First-principles data

Ni6Pd2Sn3Sb (Pmm2) by r²SCAN => mean atomic volume 16 Å³/atom
KCd4Sb3 (P4/mmm) by HSE => mean atomic volume 31 Å³/atom
Ti3CN2 (P4/nmm) by r²SCAN => mean atomic volume 10 Å³/atom
Mg2V2O7 (C2/m) by SevenNet-0 (machine-learned potential) => mean atomic volume 13 Å³/atom [observed: Mg2V2O7 (P-1): volume 12.13 Å³/atom (diffraction)]
TiVCo2P2 (P-4m2) by r2SCAN+rVV10 => mean atomic volume 13 Å³/atom
ordered W0.75Mo0.25SeTe (Pm), (001)-plane biaxial strain: +3% by r2SCAN+D3(BJ) => mean atomic volume 25 Å³/atom
DyAg2Al2 (P4/nmm) by r²SCAN => mean atomic volume 20 Å³/atom
Cd3NCl2I (Pm) by rVV10 => mean atomic volume 27 Å³/atom
Be3HgZn3S7 (R3m) by r²SCAN => mean atomic volume 18 Å³/atom
Cs2AuBi (Cmcm), (100)-plane biaxial strain: -1.5% by GGA-PBEsol => mean atomic volume 41 Å³/atom
Mn5Rh (Amm2) by r²SCAN => mean atomic volume 14 Å³/atom
Mn2Zn2C (P-3m1) by r²SCAN => mean atomic volume 12 Å³/atom
Ti2O3 (Ia-3) by DFT-LDA (remark: doubtful) => mean atomic volume 10 Å³/atom [observed: Ti2O3 (R-3c): volume 10.44 Å³/atom (diffraction)]
YRu3AlAs (P-6m2) by PET-OMat-S (machine-learned potential) => mean atomic volume 17 Å³/atom
TaRh2Al (P4/mmm), under uniaxial strain of -1% in the [110] direction by r²SCAN => mean atomic volume 14 Å³/atom
YbPdAs (P-62m), pressure: 4 GPa by r²SCAN (remark: doubtful: the pseudopotential, basis or grid may have caused an error) => mean atomic volume 18 Å³/atom
V2OF5 (P1) by r2SCAN+U => mean atomic volume 12 Å³/atom
La4NbSe2S (Fmmm) by GGA-PBEsol => mean atomic volume 27 Å³/atom
Rh3Ag2Sb (P-3m1), (0001)-plane biaxial strain: -1.2% by GGA-PBEsol => mean atomic volume 15 Å³/atom
Ti8Co3Al4 (P-4m2) by r²SCAN => mean atomic volume 15 Å³/atom
InAl5As3P3 (P3m1) by DFT-LDA => mean atomic volume 22 Å³/atom
Au2Sn3Pb (Pn-3m) by PET-OMat-S (machine-learned potential) => mean atomic volume 27 Å³/atom
KLiPuBr5 (C2/c) by r2SCAN+U => mean atomic volume 36 Å³/atom
PbCd3Se4 (Cm) by r2SCAN+rVV10 => mean atomic volume 29 Å³/atom